r2SCAN gives Ca₂Ti₂SnO₈ in No. 12 a bulk modulus K of 132 GPa.
PET-MAD-S 1.6 (machine-learned potential) predicts that Sn₄GeTe₅ in No. 166 has a bulk modulus K of 39 GPa. As measured, Sn0.8Ge0.2Te (alloy, Fm-3m) has a bulk modulus of 36.89 GPa (diamond-anvil synchrotron X-ray diffraction at room temperature).
r2SCAN+rVV10 gives trigonal iron thiogallate a bulk modulus K of 43 GPa.
r2SCAN gives CaIr₂GaGe in No. 129 a bulk modulus K of 146 GPa.